compound & method & volume of the conventional unit cell [Å³] \\
\hline
KNpS2O8 (P-1, 24 atoms per cell, 100 K, diffraction) & experiment & 314.2 \\
Cu4Sn7S16 (rhombohedral, R-3m, hexagonal axes, Z = 3, polycrystal, sealed-tube synthesis, spark plasma sintered at 700 C) & experiment & 1692 \\
TiPt (B2, Pm-3m, Z = 1) & experiment & 32.52 \\
TiS2 (P-3m1, 3 atoms per cell, diffraction) & experiment & 56.87 \\
SbI3 (trigonal (red), AsI3 type, R-3, hexagonal axes, Z = 6, 298 K, X-ray powder diffraction) & experiment & 1016 \\
Zr4Rh2N (Fd-3m, 112 atoms per cell, powder, X-ray diffraction) & experiment & 1879 \\
Ce2Pd2Pb (P4/mbm, Z = 2, diffraction) & experiment & 242 \\
C4H3N3BrCl (P21/c, 48 atoms per cell, 293 K, diffraction) & experiment & 659.6 \\
SrF2 (Fm-3m, 12 atoms per cell) & experiment & 195.1 \\
CsFeF3 (hexagonal, P63/mmc, Z = 6, 298 K, X-ray powder diffraction) & experiment & 488.8 \\
Na3SmBr6 (R-3, hexagonal axes, 30 atoms per cell, single crystal, single-crystal XRD) & experiment & 950 \\
GaCuSe2 (I-42d, 16 atoms per cell) & experiment & 345.5 \\
SrTe3O8 (P42/m, 24 atoms per cell, 295 K, diffraction) & experiment & 315.6 \\
NbMn2 (C14 Laves, MgZn2-type, P63/mmc, Z = 4, 100 K, single crystal XRD) & experiment & 164.6 \\
LaGaO3 (rhombohedral, R-3c, hexagonal axes, 30 atoms per cell, 1173 K, hexagonal cell) & experiment & 365 \\
Mg3MnNi2 (Fd-3m, Z = 16, X-ray powder diffraction) & experiment & 1515 \\
TbH2 (Fm-3m, 12 atoms per cell) & experiment & 144.4 \\
MgH8C3N2O6 (P212121, Z = 4, 292 K, diffraction) & experiment & 807.6 \\
BaEu2ZnO5 (Pnma, Z = 4, diffraction) & experiment & 521.2 \\
LaPt5 (P6/mmm, 6 atoms per cell, polycrystal, X-ray diffraction) & experiment & 110.3 \\
C17H17N3O4 (P1, 41 atoms per cell, 100 K, diffraction) & experiment & 372.8 \\
LiGe (I41/a, 32 atoms per cell) & experiment & 549.5 \\
SnH9C6N2Cl3O5 (P-1, 52 atoms per cell, 120 K, diffraction) & experiment & 669.1 \\
C5H5O2 (P-1, Z = 4, 122 K, diffraction) & experiment & 435.1 \\
Nb5Si3 (α, Cr5B3 type, I4/mcm, 32 atoms per cell) & experiment & 513.3 \\
CeB2Ru3 (P6/mmm, 6 atoms per cell, diffraction) & experiment & 79.13 \\
LuH9C4N2O8 (Pca21, 96 atoms per cell, 180 K, diffraction) & experiment & 886.7 \\
RbCl (rock-salt, Fm-3m, Z = 4, 298 K) & experiment & 284.9 \\
GaI3O9 (P63, Z = 2, 290 K, diffraction) & experiment & 378.5 \\
Fe2B (I4/mcm, 12 atoms per cell) & experiment & 110.9 \\
NdSb (Fm-3m, 8 atoms per cell, diffraction) & experiment & 254.6 \\
UHg2 (P6/mmm, 3 atoms per cell, diffraction) & experiment & 69 \\